First-principles data

## Mn3Si2Te6 [P-31c]
HSE06 results
theoretical Eg (direct): 1.61 eV
theoretical band-gap energy (incl. SOC): 1.03 eV

## GaRh4Y4 [C2/m]
r2SCAN results
minimum rhodium–gallium bond distance d_min: 2.50 angstrom
first-neighbor distance r(Rh–Rh): 2.70 angstrom
minimum yttrium–rhodium bond distance d_min: 2.84 angstrom

## Fe3(SO4)2(OH)5·2H2O [P1]
r2SCAN+U+rVV10 shifted to the HSE06 gap results
RI at 589 nm (vibration direction 31° from b): 1.78
RI at 589 nm (43° from the c axis): 1.80
refractive index at 589 nm in a direction 57° from the a axis: 1.85

## La4Y3 [Immm]
r2SCAN results
relative change in magnetic moment per unit volumetric strain, (dM/M)/(dV/V): 1.97
K: 27.8 GPa

## CaSe2O5 [C2/c], (001) surface, 10.7 Å film
HISS results
valence band maximum below the vacuum level: 7.88 eV

## CrRh6Al [P4/mmm]
r2SCAN results
formation energy: -0.33 eV/atom

## CInZr2 MAX phase
HSE06 results
C33: 240 GPa
C44: 82.0 GPa
C66: 106 GPa

## AcCu2GeSi [I4mm]
r2SCAN results
EFG tensor eigenvalue Vzz for Ge: 7.43 ×10²¹ V/m²
EFG asymmetry parameter η at the Ge site: 0.00
magnitude of CQ(Ge): 35.2 MHz
frequency of the uppermost Ge NQR line: 5.87 MHz
EFG tensor eigenvalue Vzz for Si: 3.24 ×10²¹ V/m²
EFG asymmetry parameter η at the Si site: 0.00

## cubic ClNaO3
HSE06+D3 results
a-axis lattice constant: 6.500 angstrom
expt.: a = 6.576 Å (single crystal, 298.2 K, X-ray diffraction)

## BaCd2O3 [P-3m1]
MACE-MPA-0 (machine-learned potential) results
lowest Γ-point phonon frequency excluding acoustic modes (imaginary reported as negative): 60.27 cm^-1

## calcite-type CMgO3
r2SCAN results
cell volume per atom: 9.3 Å3/atom
expt.: volume = 9.32 Å³/atom (diffraction)

## junction between β-AlInxGa1−xO3 (x = 0.25) and β-(AlxGa1−x)2O3 (x = 0.375), (010) orientation, at the in-plane lattice constant of β-Ga2O3
a dielectric-dependent hybrid with spin–orbit coupling results
remark: this method failed a lab check: barrier for holes
valence-band edge of β-AlIn0.25Ga0.75O3 above that of β-Al0.75Ga1.25O3: -0.093 eV

## La2Pd3PtSn2 [P3m1]
r2SCAN results
cell volume per atom: 22.2 Å3/atom

## F11Fe10O9 [Pm]
r2SCAN+U results
spin splitting between the valence band edges: 0.88 eV
opposite-spin conduction band edge above the CBM: 0.03 eV

## Cu2MgZr [P6_3/mmc]
r2SCAN results
Re εr at 633 nm wavelength: 2.2
Im(ε) at 633 nm: 15

## U(PO4)Cl [Cmcm]
r2SCAN+U results
remark: without LO-TO splitting
highest phonon wavenumber at q = 0 (without LO–TO splitting): 1091 cm^-1

## Ag3Se6SnY2 [C2/m]
r2SCAN results
Ag 4d electron count per atom (filled states): 9.9
mean energy of the filled silver 4d states measured from the Fermi level: -3.61 eV
Y 4d electron count per atom (filled states): 1.8
Sn 5s electron count per atom (filled states): 1.7
mean energy of the filled tin 5s states measured from the Fermi level: -6.29 eV
Sn 5p electron count per atom (filled states): 1.8

## ScIr5P [P4/mmm]
r2SCAN results
cell volume per atom: 14.8 Å3/atom

## B3Ni5 [I4/mcm]
r2SCAN results
formation energy: -0.25 eV/atom

## reedmergnerite (BNaO8Si3)
optB86b-vdW results
formation energy: -2.75 eV/atom

## CuTa3Zn2 [P4/mmm]
rVV10 results
cell volume per atom: 15.9 Å3/atom

## Sr3Ti5O12 [C2/c]
r2SCAN+U results
Ti 3d electron count per atom (filled states): 2.0
occupied Ti 3d band center relative to the valence band maximum: -4.57 eV
O 2p electron count per atom (filled states): 5.0
occupied O 2p band center relative to the valence band maximum: -4.54 eV

## HoRh2P2 [P4/nmm]
time-dependent r2SCAN results
energy loss at the strongest EEL peak by time-dependent density functional theory: 21.3 eV

## Ca4NPSe [Cmcm]
r2SCAN results
EFG tensor eigenvalue Vzz for Se: -5.16 ×10²¹ V/m²
EFG asymmetry parameter η at the Se site: 0.23

## B3GdLi6O9 [P2_1/c], Gd-155 Mossbauer data
r2SCAN results
Gd IS (vs. SmPd3 source): 0.56 mm/s
quadrupolar coupling constant at the Gd nucleus: 4.02 mm/s
EFG tensor eigenvalue Vzz for Gd: 9.14 ×10²¹ V/m²
EFG asymmetry parameter η at the Gd site: 0.31

## B2CoFe2 [Immm]
r2SCAN with spin–orbit coupling results
spin magnetization μ₀M: 1.47 T

## FeSe5Zn4 [Cm]
r2SCAN results
dE_g/dP: -11.2 meV/GPa
theoretical volumetric deformation potential of the energy gap: 0.72 eV
theoretical volume deformation potential of the minimum direct band gap: 0.65 eV
relative change in magnetic moment per unit volumetric strain, (dM/M)/(dV/V): 0.15
K: 64.1 GPa

## Fe2AsP [Pmc21]
r2SCAN results
ρλ along the worst axis: 164 ×10⁻¹⁶ Ω m²

## CuScZn [Amm2]
r2SCAN results
ħω_p: 3.49 eV
rms Fermi velocity ⟨v_F²⟩^(1/2): 3.46 ×10⁵ m/s
λ × ρ0: 15.0 ×10⁻¹⁶ Ω m²
minimum plasma frequency: 2.42 eV
highest plasma frequency ωp in any direction: 3.97 eV
ρλ product along the best axis: 12.1 ×10⁻¹⁶ Ω m²

## Sn8GeC7 [P-4]
PBEsol results
theoretical VBM–CBM gap: 0.00 eV

## Ga7La2Pd [P4mm]
r2SCAN results
B0: 82 GPa

## a-(Al2O3)0.5(Sc2O3)0.5
r2SCAN+rVV10 results
remark: a learned potential made the glass; this method failed its lab check; its conductivities tend to be low
thermal conductivity (Allen-Feldman, 600 K): 1.60 W m⁻¹ K⁻¹